DFT results

CoSi2WZr [#119], -3% biaxial strain in the (110) plane by DFT-r2SCAN => average volume per atom 15 Å3/atom
zinc telluride [#216], +1.2% uniaxial strain along [110] by DFT-PBEsol => average volume per atom 28 Å3/atom [measured: unstrained ZnTe (F-43m): volume = 28.08 Å³/atom (diffraction)]
AuCu2Ni2Zn2 [#12] by DFT-r2SCAN => average volume per atom 13 Å3/atom
N2SSc6 [#12] by DFT-r2SCAN => average volume per atom 18 Å3/atom
Cs2F6RbW [#225] by r2SCAN+U => average volume per atom 21 Å3/atom
Bi3Ca2La3 [#193] by r2SCAN+rVV10 => average volume per atom 33 Å3/atom
tetragonal strontium hafnium oxide, +2% biaxial strain in the (001) plane by rMS-RPBEl => average volume per atom 14 Å3/atom
MgSnZn2O4 [P2/m] by DFT-PBEsol => average volume per atom 12 Å3/atom
Mg4Pd2AgAu [R-3m] by DFT-r2SCAN => average volume per atom 17 Å3/atom
AlBaGe2In [#156] by PET-OMAD-S (machine-learned potential) => average volume per atom 26 Å3/atom
Fe4PdPtB4 [P4/m], no spin by DFT-PBEsol => average volume per atom 9 Å3/atom
Mo5O14 [#2] by r2SCAN+U => average volume per atom 15 Å3/atom
Cu6FeZn5 [#65] by DFT-r2SCAN => average volume per atom 12 Å3/atom
MnB12H12 [C2/m] by r2SCAN+rVV10 => average volume per atom 9 Å3/atom
HfNbPdTi [#35] by DFT-PBEsol => average volume per atom 17 Å3/atom
Al4C4Si [#186] by MS2 => average volume per atom 11 Å3/atom [measured: volume = 11.20 Å³/atom (298 K, diffraction)]
Ag2CaGa4Y [#38] by PET-OMat-S (machine-learned potential) => average volume per atom 20 Å3/atom
Ag4CaGe2 [#65] by DFT-r2SCAN => average volume per atom 20 Å3/atom
AgTl2GaF6 [P-3m1] by PET-MAD-S 1.6 (machine-learned potential) => average volume per atom 18 Å3/atom
CuIrMo4TaW [#25], +3% biaxial strain in the (010) plane by MACE-MPA-0 (machine-learned potential) => average volume per atom 16 Å3/atom
Rb2NaSmCl6 [Fm-3m] by DFT-PBEsol => average volume per atom 30 Å3/atom
ordered Sr2AsCl0.5Br0.5 [#2] by PET-MAD-S 1.6 (machine-learned potential) => average volume per atom 32 Å3/atom
CoZn2In [Pnma] by DFT-r2SCAN => average volume per atom 15 Å3/atom
orthorhombic molybdenum nickel boride by DFT-r2SCAN => average volume per atom 10 Å3/atom [measured: volume = 10.23 Å³/atom (diffraction)]